DFT results

When AgICl (C2/m, No. 12) is calculated with r2SCAN+rVV10, the volume-normalised absorption cross-section of a small spherical particle in water over 400–700 nm is 32 μm²/μm³ and the volume-normalised absorption cross-section of a small spherical particle in water over 700–1350 nm is 5.7 μm²/μm³.

We ran DFT-r2SCAN on PuIr3B2 (P6/mmm) and found that its formation energy from the elements is -0.7 eV atom⁻¹.

When RbK2BiBr6 (R3) is calculated with r2SCAN+rVV10, the CBM effective mass is 2.50 m0.

When a slab model of the (10-10) surface of Pt3GeBi5 (~11 Å thick, indexed on the ordered crystal's axes) is calculated with DFT (LDA), the work function Φ is 4.5 eV.

When Ti6PdSn2 (P-62m, No. 189) is calculated with DFT-r2SCAN, the DOS at EF is 0.65 per eV per atom.

When half-Heusler FeTiTe is calculated with DFT-r2SCAN, the K/G is 1.89, the longitudinal sound velocity is 5.90 km s⁻¹, the vt is 3.28 km s⁻¹, the mean sound speed is 3.66 km s⁻¹, the Debye temperature TD is 427 K and the minimum lattice thermal conductivity κ_min is 1.1 W m-1 K-1.

When FeCoB2 (P2_1/m, No. 11) is calculated with DFT-r2SCAN, the bulk modulus B is 271 GPa.

When Sr2Ir3AgGe4 (P-4m2) is calculated with DFT-r2SCAN, the Ir 5d orbital occupancy per atom is 8.2, the Ir 5d-band center vs. EF (occupied states) is -2.75 eV, the Ag 4d orbital occupancy per atom is 9.7, the Ag 4d-band center vs. EF (occupied states) is -5.70 eV, the Ge 4s orbital occupancy per atom is 1.5 and the Ge 4s-band center vs. EF (occupied states) is -9.15 eV.

We ran r2SCAN+U on BaLa2Mn2O7 (I4/mmm, No. 139) and found that its mean Bader charge on barium atoms is 1.57 e, its mean Bader charge on lanthanum atoms is 2.11 e, its mean Bader charge on manganese atoms is 1.77 e and its mean Bader charge on oxygen atoms is -1.33 e.

We ran DFT-r2SCAN on MgZnGeO4 (Imma, No. 74) and found that its lowest zone-center optical phonon frequency (negative if imaginary) is 151.2 1/cm, its isotropic average of the lattice thermal conductivity tensor at 300 K is 17.67 W m-1 K-1 and its isotopically pure lattice thermal conductivity κ_pure at 300 K, averaged over x, y and z is 18.18 W m-1 K-1.

When Ti3W(PO4)6 (R3) is calculated with DFT-r2SCAN, the average phonon frequency of the Ti atoms is 328 1/cm, the average phonon frequency of the W atoms is 211 1/cm, the average phonon frequency of the P atoms is 642 1/cm and the average phonon frequency of the O atoms is 511 1/cm.

When the scheelite-type yttrium vanadate(112) surface (I4_1/a, No. 88) (on: cation) is calculated with DFT-r2SCAN, the energy of adsorption of CO at a metal or metalloid ion site is -0.51 eV.

We ran DFT-r2SCAN on an isolated Sc impurity in TmCuGe (P6_3/mmc, No. 194) (remark: it replaces Tm; with a chemical potential of -1.49 eV for the replaced atom) and found that its ΔH_sol (elemental solute reference) is -1.09 eV.

When GaAs0.5Sb0.5/AlAs0.5625Sb0.4375 on InP(110) is calculated with HSE06 + spin-orbit coupling, the CBM of AlAs0.5625Sb0.4375 relative to GaAs0.5Sb0.5 is 0.336 eV, the VBM of GaAs0.5Sb0.5 relative to AlAs0.5625Sb0.4375 is 0.503 eV, the computed Eg(GaAs0.5Sb0.5) is 0.726 eV and the computed Eg(AlAs0.5625Sb0.4375) is 1.565 eV.

We ran DFT-r2SCAN on NiO (nickelous oxide) (P6_3/mmc, No. 194) and found that its G-modulus is 93 GPa and its modulus of elasticity is 244 GPa. As measured, NiO (Fm-3m) has a shear modulus of 84 GPa (298 K, fully dense) and a Young's modulus of 231.9 GPa (single crystal, 298 K).

When HfO2 (hafnium(IV) oxide) (I4/m, No. 87) is calculated with PBE0, the computed lowest direct bandgap is 7.21 eV, the density is 7.34 g/cm^3 and the ΔE vs. competing phases is 119 meV atom⁻¹. Experimentally, HfO2 (monoclinic, P21/c) has a smallest direct gap of 5.61 eV (powder, 300 K, diffuse reflectance). Experimentally, HfO2 (phase not stated) has a density of 10.01 g/cm³.

When the neutral Mn vacancy in HfNbMnCo (F-43m, No. 216) (32 atoms per supercell, pure elements as reference) is calculated with DFT-r2SCAN, the formation energy E_f is 1.1 eV.

When PtSn6Sb (C2/m, No. 12) is calculated with DFT-r2SCAN, the computed Eg (with SOC) is 0.00 eV.

When Mg2SeS (Pmc2_1, No. 26) (superlattice with 1/1 periodicity) is calculated with TASK, the hole effective mass mh* harmonically averaged over directions is 1.071 m0.

When a-(Al0.68Y0.32)2O3 is calculated with r2SCAN+rVV10 (remark: a learned potential made the glass), the high-frequency relative permittivity (ε∞) is 3.18 and the ε(0) is 11.5.

We ran DFT-r2SCAN on vaterite-type yttrium orthoborate (C2/c, No. 15) and found that its formation energy from the elements is -3.4 eV atom⁻¹.

When Be (beryllium) (P6_3/mmc, No. 194) is calculated with HSE06+D3, the cell length a is 2.217 angstrom and the c lattice constant is 3.482 angstrom. Measurements on it find a = 2.28, c = 3.57 Å (hexagonal close packing).

When RhIr3Al4 (I4/mmm, No. 139) is calculated with DFT-r2SCAN, the unscreened free-carrier plasma energy ħω_p is 4.36 eV, the lowest of the three principal unscreened plasma energies is 4.23 eV, the first (lowest) plasmon energy is 21.33 eV, the solar absorptivity of the opaque material is 48 %, the visible transmittance T_vis at a film thickness of 10 nm is 32 % and the width of the hyperbolic region is 0.00 eV.

We ran r2SCAN+rVV10 on C15H10ClNO4S (P-1, No. 2) and found that its CBM effective mass is 2.40 m0.